| compound | symmetry | system | functional | volume [Å³/atom] | measured |
|---|---|---|---|---|---|
| Al₆W₂Ti | #21 | at 6 GPa | PBEsol | 14.9 | - |
| Ti₃ScP₂ | #107 | - | r2SCAN | 15.6 | - |
| DyZnGa | P63/mmc | - | r2SCAN | 19.9 | - |
| cobalt(III) selenide (Co₂Se₃) | #60 | - | optB88-vdW | 16.4 | - |
| Rb4TlCu3F12 | Im-3m | - | r²SCAN+U | 15.1 | - |
| TiSiC2 | Pmn21 | - | PET-MAD-S 1.6 (machine-learned potential) | 11.7 | - |
| Au₄LaGe₂ | #65 | - | r2SCAN | 20.1 | - |
| Ru6Al4SiGe | C2/m | +1% uniaxial strain along [100] | TPSS | 13.3 | - |
| GeSnS2 | C2/m | - | PBEsol | 21.4 | - |
| Au₂Cu₂Pd | #36 | - | r2SCAN | 14.8 | - |
| Ni₁₂GeSi₃ | #123 | - | r2SCAN | 10.6 | - |
| PbLu | #141 | - | r2SCAN | 26.6 | - |
| CuAgSb2O4 | Pmn21 | - | PBEsol | 14.2 | - |
| Pb₂SeTe | #129 | - | PET-OMat-S (machine-learned potential) | 32.8 | - |
| HfSi₃C₄ | #38 | - | PET-OMAD-S (machine-learned potential) | 11.7 | - |
| cubic barium titanate | - | - | HSE06 | 12.6 | volume 12.87 Å³/atom (diffraction) |